Computed values

Experimentally, MnPt (P4/mmm) has an ordered moment of 4.3 μB (powder, for Mn, 295 K, neutron diffraction). With vdW-DF-cx, we obtain for L10 platinum manganese a site-resolved spin magnetic moment of Mn of 3.59 Bohr magnetons.
With r²SCAN+rVV10 shifted to the HSE06 gap, we obtain for KYI4 in C2/m a refractive index n (λ → ∞) of 1.94, an optical permittivity ε_opt of 3.78, a real refractive index (589 nm) of 2.02, a zero-frequency electronic birefringence Δn(0) of 0.065, a birefringence at 589 nm of 0.083 and an Abbe number of 17.
With r²SCAN with the gap of HSE06, with independent particles, we obtain for LiCuO2 in P2_1/c (gap: HSE06, wavelength: 248, period: 100, width: 30, height: 150) a 248 nm refractive index (RI) of the film of 1.47 and a film extinction coefficient at 248 nm of 2.36.
Calculations on PbBi6O4(PO4)4 in P-1 with r²SCAN shifted to the HSE06 gap yield a refractive index n (λ → ∞) of 2.05, an optical permittivity ε_opt of 4.20, a real refractive index (589 nm) of 2.10, a zero-frequency electronic birefringence Δn(0) of 0.047, a birefringence at 589 nm of 0.053 and an Abbe number of 31.
Calculations on ZrTa2C in Cmmm with r²SCAN+rVV10 yield a net spin moment of 0.00 Bohr magnetons per atom.
Calculations on BaPd3Cu2 in P6/mmm with r2SCAN yield an average Bader volume per Ba atom of 23.7 Å³, an average Bader volume per Pd atom of 19.4 Å³ and an average Bader volume per Cu atom of 13.5 Å³.
With TPSS, we obtain for RhAg in Pm-3m a theoretical electronic band gap of 0.00 eV.
Calculations on YScRhCu in F-43m with r2SCAN yield an avg. Bader charge (Y) of 1.58 e, an avg. Bader charge (Sc) of 1.52 e, an avg. Bader charge (Rh) of -1.99 e and an avg. Bader charge (Cu) of -1.11 e.
With r2SCAN, we obtain for a self-localized electron in Aurivillius-phase Bi2W2O9 in Pbcn a stabilisation energy of the self-trapped state of 0.20 eV, a depth of the level below the bottom of the conduction band of 0.94 eV and a lattice deformation energy of 0.74 eV.
Calculations on LaAu in Pm-3m with BEEF-vdW yield a volume per atom of 27.7 A^3/atom.
With r²SCAN+rVV10, we obtain for C8H3NOS2 in P2_1/c an electron effective mass for density of states calculations of 3.8 m_e, an effective density of states for electrons at T = 300 K of 1.8e+20 cm^-3, an energy difference between the first and second conduction bands of 0.00 eV, a hole effective mass of 2.7 m_e, a valence band DOS mass of 6.6 m_e and a VB effective density of states at 300 K of 4.3e+20 cm^-3.
Calculations on K3Ac2NpSe6 in C2/m with r²SCAN+rVV10 shifted to the HSE06 gap yield a refractive index at 589 nm normal to the ab plane of 2.16, a refractive index for 589 nm light polarised parallel to the a-axis of 2.32 and an index of refraction for b-polarized light (589 nm) of 2.38.
With r2SCAN, we obtain for Sr2ScPt4Ga3 in P-4m2 a ΔHf of -1.00 eV/atom.
With PBEsol, we obtain for RbLiRhF6 in P312 (remark: without LO-TO splitting) a top zone-centre optical mode of 596 cm^-1.
Calculations on KPbInCl4 in I4mm with r²SCAN+rVV10 yield an electric field gradient Vzz at In of -19.2 ×10²¹ V/m², an asymmetry parameter of the electric field gradient at In of 0.00, an absolute value of the nuclear quadrupole coupling constant of indium of 358 MHz and a highest zero-field quadrupole resonance frequency of the In nuclei of 59.6 MHz.
With r2SCAN, we obtain for a (201)-oriented surface of Ta3GaGe5 in C2 an E_surf of 1.62 J m-2.